HPd3Zr5 [No. 193] / a learned potential, quasi-harmonic to first order, at constant pressure, on a structure that the potential relaxed and DFT didn't / C_p at room temperature (MLIP) 213.3 J/(mol K)
NbO15P5 [No. 1] / a learned potential, harmonic, at constant volume, on a structure that the potential relaxed and DFT didn't / MLIP harmonic C_V(298 K) 317 J/(mol K)
Lu [No. 194] / PBEsol / entropy (298.15 K) 50.00 J/(mol K); vs experiment: standard entropy = 50.96 J/(mol K) (hcp, 298.15 K)
rock-salt ClRb / PBEsol / isotropically averaged linear thermal expansion coefficient (TEC) at room temperature 37.18 ppm/K / Grüneisen coefficient at a temperature of 300 K 1.603 / molar heat capacity at constant pressure and 300 K 51.62 J/(mol K) / entropy (298.15 K) 95.08 J/(mol K); vs experiment: linear thermal expansion coefficient = 40.2 10⁻⁶/K (295 K, compiled room-temperature measurements), Grüneisen parameter = 1.57 (NaCl structure, 298 K, thermodynamic), heat capacity = 51 J/(mol K) (283 K), standard entropy = 95.9 J/(mol K) (B1, 298.15 K)
Al3C4HfSc [No. 186] / PBEsol, harmonic, at constant volume / PBEsol harmonic phonon heat capacity C_V at 298 K 159.3 J/(mol K)
defect chalcopyrite HgIn2Te4 / PET-OMAD-S (machine-learned potential) / lowest q = 0 optical phonon frequency ν_opt (minus sign if imaginary) 36.67 cm^-1 / isotropically averaged linear thermal expansion coefficient (TEC) at room temperature 14.55 ppm/K / Grüneisen coefficient at a temperature of 300 K 0.912 / molar heat capacity at constant pressure and 300 K 172.69 J/(mol K) / entropy (298.15 K) 341.60 J/(mol K)
Fe3O4 [No. 141] / r2SCAN+U, harmonic / ratio of upper to lower edge of the lowest phonon band gap (r2SCAN+U, 1 if no gap) 1.03 / zero-point energy (r2SCAN+U) 63.5 meV per atom / vibrational contribution to the entropy at T = 298 K from r2SCAN with a Hubbard U correction 131.6 J/(mol K); vs experiment: Fe3O4 (magnetite, α, Fd-3m): standard entropy = 146.4 J/(mol K) (298 K)
ordered Sr0.25Ca0.75O [No. 221] / PET-OMAD-S (machine-learned potential) / isotropically averaged linear thermal expansion coefficient (TEC) at room temperature 13.41 ppm/K / Grüneisen coefficient at a temperature of 300 K 1.700 / molar heat capacity at constant pressure and 300 K 44.32 J/(mol K) / entropy (298.15 K) 46.70 J/(mol K)